LiTe2Y in #141; r2SCAN+D3(BJ)-ATM; average volume per atom 28.5 Å³/atom
Sr2RhZn in R3m; SevenNet-l3i5 (machine-learned potential); average volume per atom 34.1 Å³/atom
Al2MgPd3 in #123; DFT (r2SCAN); average volume per atom 14.8 Å³/atom
Tl2UPuS4 in P2/m; r2SCAN+rVV10; average volume per atom 26.9 Å³/atom
Be2Hg3Se2Te3 in #160; DFT (r2SCAN); average volume per atom 27.9 Å³/atom
ZrNiGe in P4/nmm, at 5 GPa; DFT (PBEsol); average volume per atom 15.0 Å³/atom
CCo2GaMn in #123; DFT (r2SCAN); average volume per atom 11.1 Å³/atom
BiTiZr in #63; DFT (r2SCAN); average volume per atom 21.5 Å³/atom
La4NiPd3 in #25; DFT (r2SCAN); average volume per atom 24.9 Å³/atom
Hg2Cd6S7Se in P3m1, -1% biaxial strain in the (11-20) plane; hybrid DFT (HSE06); average volume per atom 25.9 Å³/atom
MnAuNbS4 in Imma; r2SCAN+rVV10; average volume per atom 19.7 Å³/atom
BaF5OV in #57; DFT (r2SCAN); average volume per atom 15.0 Å³/atom
C13H16Ru in #2, P = 4 GPa; HSE06+D3(BJ); average volume per atom 7.0 Å³/atom [observed: C13H16Ru (P-1) at ambient pressure: volume 8.54 Å³/atom (100 K, diffraction)]
CInTa2 in #160; hybrid DFT (HSE06); average volume per atom 15.4 Å³/atom
HgPoRb2S in #11; r2SCAN+rVV10; average volume per atom 39.1 Å³/atom
Ge3Ir4Ti in #139; hybrid DFT (HSE06); average volume per atom 14.4 Å³/atom
Mo9Mn3C4 in P63/mmc; DFT (r2SCAN); average volume per atom 13.2 Å³/atom
ScAgSn2Se4 in P-1, P2/m order; DFT (PBEsol); average volume per atom 23.6 Å³/atom
AgHg2InSe4 in #121, under biaxial strain of -3% in the (001) plane; SCAN+rVV10; average volume per atom 27.6 Å³/atom
cubic barium difluoride; DFT (PBEsol); average volume per atom 19.5 Å³/atom [observed: volume 19.86 Å³/atom (diffraction)]
NiRuSc2 in #123; DFT (PBEsol); average volume per atom 15.6 Å³/atom
AgHf2Re in #225; DFT (r2SCAN); average volume per atom 18.3 Å³/atom
Ba2FeO5Y in #36; r2SCAN+U; average volume per atom 16.6 Å³/atom
F5OTcTl2 in #42; r2SCAN+rVV10; average volume per atom 16.9 Å³/atom
pyrite-type N2Si, under biaxial strain of +2.4% in the (001) plane; DFT (LDA); average volume per atom 7.5 Å³/atom
Al3InS6 in Cm; DFT (r2SCAN); average volume per atom 25.6 Å³/atom
YbPd3B2 in P6/mmm; TPSS; average volume per atom 13.6 Å³/atom
C15H11FO in #2; r2SCAN+rVV10; average volume per atom 9.5 Å³/atom
Br6CeCs2K in #225; r2SCAN+U; average volume per atom 43.2 Å³/atom
chromium heminitride (Cr2N) in #162; DFT (PBE); average volume per atom 9.8 Å³/atom [observed: volume 9.97 Å³/atom (diffraction)]
Ag2CuSe4Sn in #82; DFT (r2SCAN); average volume per atom 25.5 Å³/atom
Na2K3Br5 in C2/m; DFT (r2SCAN); average volume per atom 32.1 Å³/atom